Calculations on monoclinic La₃Y₃Al₂₂ (space group Cm, no. 8) with r2SCAN yield a resistivity–mean free path product along the worst axis of 28.6 ×10⁻¹⁶ Ω m².
With r2SCAN, we obtain for monoclinic KSr₂PuO₆ (space group P2₁/c, no. 14) a magnetic moment per atom of 0.10 μB/atom.
With HSE06, we obtain for rhombohedral Mg₂Zn₃SSe₄ (space group R3m, no. 160) a calculated minimum vertical band gap of 2.709 eV.
With r²SCAN+rVV10, we obtain for tetragonal Ba₂GeSb₄S₁₀ (space group P4₂/mbc, no. 135) (at 300 K) a κ_L along a of 0.56 W/m-K, a LTC along the b-axis of 0.56 W/m-K and a κ_L along c of 0.69 W/m-K.
With r²SCAN+rVV10, we obtain for tetragonal Cd₄BeSe₅ (space group I-4, no. 82) (at 300 K) a κ_L along a of 4.2 W/m-K, a LTC along the b-axis of 4.2 W/m-K and a κ_L along c of 3.4 W/m-K.
Calculations on tetragonal SmRu₂P₂ (space group I4/mmm, no. 139) with r2SCAN yield an average net Bader charge per Sm atom of 1.62 e, an average net Bader charge per Ru atom of -0.28 e and an average net Bader charge per P atom of -0.53 e.
Calculations on tetragonal Tl₆SI₄ (space group P4/mnc, no. 128) with PBE yield a lattice parameter along the a axis of 9.563 Å and a unit cell dimension c of 9.949 Å. In experiments on Tl6SI4 (P4/mnc), a = 9.176, c = 9.588 Å (293 K, diffraction).
With r²SCAN+rVV10, we obtain for glassy As₅Ge₃₀Se₆₅ (remark: a learned potential made the glass) a ρ of 4.154 g/cm³, a tensile modulus of 15.873 GPa, an average coordination number Z of 2.653, a mean bond distance of 2.386 Å and an energy of formation of -0.178 eV per atom.
Calculations on a neutral selenium vacancy in orthorhombic In₄Se₃ (space group Pnnm, no. 58) (site 4g at 0.34 0.42 0, Se-rich) with r²SCAN+rVV10 yield a ΔM_net of 0.0 μB.
With HSE06, we obtain for cubic Ba₃MgN (space group Pm-3m, no. 221) a lowest zone-centre optic mode frequency (negative when imaginary) of -183.9 cm-1.
Calculations on monoclinic GaPaCl₅ (space group C2/c, no. 15) with r²SCAN+rVV10 yield an EFG V_zz (Ga) of -1.65 ×10²¹ V/m², a Ga quadrupolar asymmetry parameter η_Q of 0.14, a magnitude of the Ga quadrupole coupling constant of 6.83 MHz and a highest pure quadrupole resonance frequency of gallium of 3.43 MHz.
Calculations on cubic Na₂MoO₃(SeO₃) (space group P2₁3, no. 198) with r2SCAN yield a clamped-ion dielectric permittivity ε(∞) of 3.11, an ionic dielectric constant ε_ion of 5.62, an index of refraction of 1.76, a refractive index anisotropy (Δn) of 0.000, a R (below E_g) of 0.076 and an electronic polarizability volume of 14.3 Å³ per formula unit.